First-principles data

Q: What does AFQMC on the volume (with the RPA's size correction) give for cubic double perovskite Ba2ZnWO6?
A: The bulk modulus by AFQMC is 160.1 GPa, the volume by AFQMC is 13.33 Å³ per atom and the correction by AFQMC to the volume is -0.7 %.
As measured, it has a volume of 13.37 Å³/atom (diffraction).

Q: What does AFQMC on the volume (with the RPA's size correction) give for inverse spinel Mg2SnO4 [Imma]?
A: The bulk modulus by AFQMC is 141.8 GPa, the volume by AFQMC is 11.54 Å³ per atom and the correction by AFQMC to the volume is 0.0 %.